Calculated properties

As measured, Cu2GeS3 (Cc) has a formation enthalpy of -213.7 kJ/mol, or -0.3691 eV/atom (298 K, EMF). According to r2SCAN+rVV10, monoclinic copper germanium sulfide has a heat of formation of -0.41 eV atom⁻¹. At the r2SCAN+rVV10 level, Th2CBr3 (C2/m) shows a heat of formation of -1.53 eV atom⁻¹. At the HSE06 level, ZrTi2WC4 (C2/m) shows a heat of formation of -0.75 eV atom⁻¹. According to PET-OMAD-S (machine-learned potential), ZrAl2Ge (I4/mmm) has a heat of formation of -0.52 eV atom⁻¹. At the r²SCAN level, LiMnBr4 (I-4) shows a heat of formation of -1.27 eV atom⁻¹. According to HSE06, HMgOF (Pmn2₁) has a heat of formation of -2.53 eV atom⁻¹. In experiments on Ni2In3 (P-3m1), the formation enthalpy is -104 kJ/mol (at 298 K). At the RPA@r2SCAN level, Ni2In3 (P-3m1) shows a heat of formation of -0.23 eV atom⁻¹. At the r2SCAN+rVV10 level, Rb₃PaPu₂S₆ (C2/m) shows a heat of formation of -1.90 eV atom⁻¹. According to r2SCAN+rVV10, Tl₃LaAc₂Te₆ (C2/m) has a heat of formation of -1.32 eV atom⁻¹. According to r2SCAN+U, Na₂MgMnO₄ (P2/c) has a heat of formation of -2.24 eV atom⁻¹. At the LDA level, Sc₄Zr (I4/m) shows a heat of formation of 0.01 eV atom⁻¹. According to r²SCAN, Ti₆ON (P-31c) has a heat of formation of -1.30 eV atom⁻¹.